Calculated properties

r²SCAN run on CaCdO2 (P4/mmm) finished: calculated E_gap = 1.01 eV [expt.: Cd0.5Ca0.5O (alloy, Fm-3m): optical gap 2.83 eV]
r2SCAN+U run on Ag₂CuNiF₆ (P2₁/c, no. 14) finished: hole effective mass perpendicular to the ab plane = 4.7 m0, effective hole mass parallel to b = 25 m0, a-axis hole mass m_h,a = 39 m0
r2SCAN+rVV10 run on PdNTe (P2₁/c, no. 14) finished: V_zz at the N nucleus = -11.4 ×10²¹ V/m², quadrupole asymmetry parameter for nitrogen = 0.01, abs(C_Q) for N = 5.63 MHz, highest N NQR frequency = 4.24 MHz, V_zz at the Te nucleus = -20.8 ×10²¹ V/m², quadrupole asymmetry parameter for tellurium = 0.62
HSE run on SnCuGe (F4̄3m, no. 216) (remark: doubtful) finished: electronic density of states near the Fermi level (within about 0.2 eV) = 0.463 states/eV per atom, mean Fermi velocity ⟨v_F⟩ = 10.94 10⁵ m/s
r²SCAN run on GdNiSb2 (P4/nmm) finished: abs(C_Q) for Ni = 4.23 MHz, highest Ni NQR frequency = 2.12 MHz
r2SCAN+rVV10 run on Pnma YScO3(001) on P63/m Si3N4(10-10) finished: work of separation = 2.19 J/m², shortest nearest-neighbor distance across the interface = 1.68 angstrom, interface dipole Δ = -2.70 eV
r2SCAN+rVV10 run on RbCdAuS₂ (Pcca, no. 54), for T = 300 K finished: lattice thermal conductivity κ_L = 0.60 W/mK, phonon thermal conductivity of the isotopically pure crystal = 0.61 W/mK, κ_ph with boundary scattering for 100 nm grains = 0.53 W/mK, phonon thermal diffusivity = 0.41 mm²/s, C_V per unit volume = 1.47 MJ/(m³ K), anharmonic phonon linewidth as a percentage of phonon frequency (weighted by heat capacity) = 4.7
r²SCAN run on wurtzite InAs (P63mc), +2% uniaxial strain along [11-20] finished: lowest Γ-point phonon frequency excluding acoustic modes (imaginary reported as negative) = 41.95 cm^-1